1. ZrCoGe (P6̄2m), double counting: fixed, bands: pbesol, kelvin: 600: PBEsol+DMFT at 600 K with a fixed double counting magnetic ions' share of the states at the poorer edge of the gap by DMFT, taken as 0 if there is no gap or a wide band sets it 0.00 %, electronic heat capacity coefficient by DMFT 11.7 mJ/(mol K²)
2. C₁₀H₆Cl₆CoN₂ (P4̄b2): r²SCAN+rVV10 isochoric heat capacity (50 K) 80 J/(mol K), isochoric heat capacity (100 K) 160 J/(mol K), isochoric heat capacity (200 K) 250 J/(mol K), isochoric heat capacity (298 K) 315 J/(mol K), isochoric heat capacity (600 K) 447 J/(mol K), isochoric heat capacity (1000 K) 528 J/(mol K)
3. AuSn2 (Pbca): r2SCAN energy above hull 8 meV/atom, cohesive energy 3.40 eV/atom, states at Fermi level 0.32 per eV per atom, unenhanced Sommerfeld coefficient 2.28 mJ/(mol K²), density 9.75 g/cm³, formation energy with spin-orbit coupling -0.102 eV/atom; vs experiment: density = 10.168 g/cm³ (296.9 K, specific gravity of alloy at this composition), formation enthalpy = -42.61 kJ/mol, or -0.1472 eV/atom (solution calorimetry)
4. Nb2GaC MAX phase (P63/mmc), +0.8% biaxial strain in the (10-10) plane: PBEsol+DMFT electronic heat capacity coefficient γ 4.540 mJ/(mol K²)